{"compound": "Ti4LaS8", "space_group": "R-3m", "method": "a learned potential, quasi-harmonic to first order, at constant pressure, without any electrons' part, on a structure that the potential relaxed and DFT didn't", "heat capacity at constant pressure at 300 K by a learned potential [J/(mol K)]": 292}
{"compound": "Hf2Ru5GaB2", "space_group": "P4/mbm", "method": "DFT-r2SCAN", "energy above hull [meV/atom]": 0.0, "cohesive energy [eV/atom]": 6.65, "states at Fermi level [per eV per atom]": 0.58, "unenhanced Sommerfeld coefficient [mJ/(mol K²)]": 13.7, "density [g/cm³]": 12.01, "formation energy with spin-orbit coupling [eV/atom]": -0.704}
{"compound": "Al2FeTa6", "space_group": "P-62m", "method": "PBEsol+DMFT", "electronic heat capacity coefficient γ [mJ/(mol K²)]": 14.184}
{"compound": "ZrHfY2N4", "space_group": "P2/m", "method": "DFT-r2SCAN", "energy above hull [meV/atom]": 0.0, "cohesive energy [eV/atom]": 6.91, "states at Fermi level [per eV per atom]": 0.22, "unenhanced Sommerfeld coefficient [mJ/(mol K²)]": 4.16, "density [g/cm³]": 8.03, "formation energy with spin-orbit coupling [eV/atom]": -1.975}
{"compound": "Al4Ga3PtSr2", "space_group": "P-4m2", "method": "DFT-r2SCAN", "energy above hull [meV/atom]": 95, "cohesive energy [eV/atom]": 3.78, "states at Fermi level [per eV per atom]": 0.30, "unenhanced Sommerfeld coefficient [mJ/(mol K²)]": 7.1, "density [g/cm³]": 5.53, "formation energy with spin-orbit coupling [eV/atom]": -0.554}
{"compound": "Mn2CrVSe6", "space_group": "R3", "method": "DFT-r2SCAN", "vibrational entropy (50 K) [J/(mol K)]": 34, "vibrational entropy (100 K) [J/(mol K)]": 117, "vibrational entropy (200 K) [J/(mol K)]": 255, "vibrational entropy (298 K) [J/(mol K)]": 346, "vibrational entropy (600 K) [J/(mol K)]": 516, "vibrational entropy (1000 K) [J/(mol K)]": 642}
{"compound": "Y4MgPt", "space_group": "F-43m", "method": "DFT-r2SCAN", "energy above hull [meV/atom]": 0.0, "cohesive energy [eV/atom]": 4.53, "states at Fermi level [per eV per atom]": 0.96, "unenhanced Sommerfeld coefficient [mJ/(mol K²)]": 13.62, "density [g/cm³]": 5.73, "formation energy with spin-orbit coupling [eV/atom]": -0.551}
{"compound": "Mg5Nb3N8", "space_group": "R-3m", "method": "DFT-r2SCAN", "energy above hull [meV/atom]": 43, "cohesive energy [eV/atom]": 5.35, "states at Fermi level [per eV per atom]": 0.18, "unenhanced Sommerfeld coefficient [mJ/(mol K²)]": 6.6, "density [g/cm³]": 5.12}
{"compound": "WTi8Sb2", "space_group": "Immm", "method": "DFT-r2SCAN", "energy above hull [meV/atom]": 90, "cohesive energy [eV/atom]": 4.84, "states at Fermi level [per eV per atom]": 0.62, "unenhanced Sommerfeld coefficient [mJ/(mol K²)]": 16.1, "density [g/cm³]": 6.81, "formation energy with spin-orbit coupling [eV/atom]": -0.236}
{"compound": "AgCa2Sr", "space_group": "Pnma", "method": "DFT-r2SCAN", "energy above hull [meV/atom]": 12, "cohesive energy [eV/atom]": 2.37, "states at Fermi level [per eV per atom]": 0.76, "unenhanced Sommerfeld coefficient [mJ/(mol K²)]": 7.12, "density [g/cm³]": 3.11}
{"compound": "La2Cu5Si3", "space_group": "Ibam", "method": "DFT-r2SCAN", "energy above hull [meV/atom]": 41, "cohesive energy [eV/atom]": 4.61, "states at Fermi level [per eV per atom]": 0.51, "unenhanced Sommerfeld coefficient [mJ/(mol K²)]": 12.0, "density [g/cm³]": 6.60}
{"compound": "Rh4CeB4", "space_group": "P42/nmc", "method": "DFT-r2SCAN", "energy above hull [meV/atom]": 51, "cohesive energy [eV/atom]": 6.21, "states at Fermi level [per eV per atom]": 0.61, "unenhanced Sommerfeld coefficient [mJ/(mol K²)]": 12.96, "density [g/cm³]": 9.26}
{"compound": "Pt6La5", "space_group": "Cmmm", "method": "DFT-r2SCAN", "energy above hull [meV/atom]": 14, "cohesive energy [eV/atom]": 6.12, "states at Fermi level [per eV per atom]": 0.66, "unenhanced Sommerfeld coefficient [mJ/(mol K²)]": 17.1, "density [g/cm³]": 11.37, "formation energy with spin-orbit coupling [eV/atom]": -1.187}
{"compound": "Sn2Mn2Sc2C", "space_group": "C2/m", "method": "DFT-r2SCAN", "energy above hull [meV/atom]": 38, "cohesive energy [eV/atom]": 4.53, "states at Fermi level [per eV per atom]": 0.37, "unenhanced Sommerfeld coefficient [mJ/(mol K²)]": 6.16, "density [g/cm³]": 5.97, "formation energy with spin-orbit coupling [eV/atom]": -0.436}
{"compound": "Al11RuLa", "space_group": "C2/m", "method": "DFT-r2SCAN", "energy above hull [meV/atom]": 34, "cohesive energy [eV/atom]": 4.14, "states at Fermi level [per eV per atom]": 0.38, "unenhanced Sommerfeld coefficient [mJ/(mol K²)]": 11.7, "density [g/cm³]": 4.01}
{"compound": "cubic NiP2", "space_group": "Pa-3", "method": "DFT-r2SCAN", "isochoric heat capacity (50 K) [J/(mol K)]": 3.9, "isochoric heat capacity (100 K) [J/(mol K)]": 21.6, "isochoric heat capacity (200 K) [J/(mol K)]": 50.1, "isochoric heat capacity (298 K) [J/(mol K)]": 61.8, "isochoric heat capacity (600 K) [J/(mol K)]": 71.1, "isochoric heat capacity (1000 K) [J/(mol K)]": 73.5, "experimental value": "heat capacity 66.96 J/(mol K) (cubic pyrite type, ceramic, 303.64 K, calorimetry with 4He cooling)"}
{"compound": "Ni2CoW", "space_group": "Cmcm", "method": "DFT-r2SCAN", "energy above hull [meV/atom]": 73, "cohesive energy [eV/atom]": 5.47, "states at Fermi level [per eV per atom]": 0.46, "unenhanced Sommerfeld coefficient [mJ/(mol K²)]": 4.32, "density [g/cm³]": 12.94, "formation energy with spin-orbit coupling [eV/atom]": 0.033}
{"compound": "PtPd2Sc3", "space_group": "P4/mmm", "method": "DFT-r2SCAN", "energy above hull [meV/atom]": 14, "cohesive energy [eV/atom]": 5.37, "states at Fermi level [per eV per atom]": 0.57, "unenhanced Sommerfeld coefficient [mJ/(mol K²)]": 8.10, "density [g/cm³]": 8.43, "formation energy with spin-orbit coupling [eV/atom]": -1.036}
{"compound": "Ga4ScCa3", "space_group": "P4/mmm", "method": "DFT-r2SCAN", "energy above hull [meV/atom]": 55, "cohesive energy [eV/atom]": 3.22, "states at Fermi level [per eV per atom]": 0.47, "unenhanced Sommerfeld coefficient [mJ/(mol K²)]": 8.80, "density [g/cm³]": 4.06}
{"compound": "rock-salt scandium phosphide (ScP)", "space_group": "Fm-3m", "method": "DFT (LDA)", "mean linear thermal expansion coefficient at 300 K [10⁻⁶/K]": 8.858, "mean Grüneisen parameter at 300 K": 1.424, "heat capacity at constant pressure at 300 K [J/(mol K)]": 44.10, "entropy at 298.15 K [J/(mol K)]": 44.64}
{"compound": "HgInPSe", "space_group": "R3m", "method": "r²SCAN+rVV10", "vibrational entropy (50 K) [J/(mol K)]": 36.8, "vibrational entropy (100 K) [J/(mol K)]": 74.4, "vibrational entropy (200 K) [J/(mol K)]": 128.4, "vibrational entropy (298 K) [J/(mol K)]": 164.4, "vibrational entropy (600 K) [J/(mol K)]": 231.6, "vibrational entropy (1000 K) [J/(mol K)]": 282.4}
{"compound": "RuMo", "space_group": "Pmma", "method": "PBEsol+DMFT", "electronic heat capacity coefficient γ [mJ/(mol K²)]": 6.622}
{"compound": "amorphous SiO2-GeO2-ZnO-TiO2 (25 mol% GeO2, 12 mol% ZnO and 7 mol% TiO2, balance SiO2)", "method": "r²SCAN+rVV10", "remark": "a learned potential made the glass", "vibrational entropy at 300 K [k_B per atom]": 2.03, "zero-point energy [meV/atom]": 92.0}
{"compound": "Au2Al with In substituted for 2 of the 8 Al atoms", "method": "DFT-r2SCAN", "volume change on forming from the elements [%]": -3.69, "heat of formation [eV/atom]": -0.263, "energy above competing phases [eV/atom]": 0.023}
{"compound": "VSc2O5", "space_group": "P1", "method": "r²SCAN+U", "vibrational entropy (50 K) [J/(mol K)]": 4.8, "vibrational entropy (100 K) [J/(mol K)]": 24.0, "vibrational entropy (200 K) [J/(mol K)]": 80.0, "vibrational entropy (298 K) [J/(mol K)]": 132.0, "vibrational entropy (600 K) [J/(mol K)]": 250.4, "vibrational entropy (1000 K) [J/(mol K)]": 347.2}
{"compound": "Mg6Pd2Pt", "space_group": "P-3m1", "method": "DFT-r2SCAN", "energy above hull [meV/atom]": 74, "cohesive energy [eV/atom]": 3.22, "states at Fermi level [per eV per atom]": 0.34, "unenhanced Sommerfeld coefficient [mJ/(mol K²)]": 7.11, "density [g/cm³]": 5.84, "formation energy with spin-orbit coupling [eV/atom]": -0.525}
{"compound": "Sc3As2S", "space_group": "Immm", "method": "DFT-r2SCAN", "isochoric heat capacity (50 K) [J/(mol K)]": 25.2, "isochoric heat capacity (100 K) [J/(mol K)]": 79.8, "isochoric heat capacity (200 K) [J/(mol K)]": 125.4, "isochoric heat capacity (298 K) [J/(mol K)]": 138.0, "isochoric heat capacity (600 K) [J/(mol K)]": 146.4, "isochoric heat capacity (1000 K) [J/(mol K)]": 148.8}
{"compound": "YLaTe2", "space_group": "R3m", "method": "r²SCAN+rVV10", "energy above hull [meV/atom]": 14, "cohesive energy [eV/atom]": 5.09, "states at Fermi level [per eV per atom]": 0.36, "unenhanced Sommerfeld coefficient [mJ/(mol K²)]": 3.44, "density [g/cm³]": 6.37, "formation energy with spin-orbit coupling [eV/atom]": -1.688}
{"compound": "Zn5CuPt4", "space_group": "P4/mmm", "method": "DFT-r2SCAN", "energy above hull [meV/atom]": 26, "cohesive energy [eV/atom]": 3.91, "states at Fermi level [per eV per atom]": 0.24, "unenhanced Sommerfeld coefficient [mJ/(mol K²)]": 5.7, "density [g/cm³]": 14.05, "formation energy with spin-orbit coupling [eV/atom]": -0.488}
{"compound": "Ru5Pt4", "space_group": "I4/mmm", "system": "+3% uniaxial strain along [110], other dimensions held", "method": "PBEsol+DMFT", "electronic heat capacity coefficient γ [mJ/(mol K²)]": 23.022}
{"compound": "FeZn2SbO6", "space_group": "R3", "method": "r²SCAN+U", "isochoric heat capacity (50 K) [J/(mol K)]": 26, "isochoric heat capacity (100 K) [J/(mol K)]": 78, "isochoric heat capacity (200 K) [J/(mol K)]": 153, "isochoric heat capacity (298 K) [J/(mol K)]": 192, "isochoric heat capacity (600 K) [J/(mol K)]": 232, "isochoric heat capacity (1000 K) [J/(mol K)]": 243}
{"compound": "TiTa3C2Ge2", "space_group": "P3m1", "method": "PBEsol+DMFT", "electronic heat capacity coefficient γ [mJ/(mol K²)]": 9.784}